The element terbium has an electron affinity of 13 kJ/mol. For rubidium, the electron affinity is 47 kJ/mol. The electron affinity of the arsenic atom is 78 kJ/mol. What is the electron affinity of gold? It is 223 kJ/mol. Nitrogen has no positive electron affinity: its atomic anion is unbound. Tables give the electron affinity of silicon as 134 kJ/mol.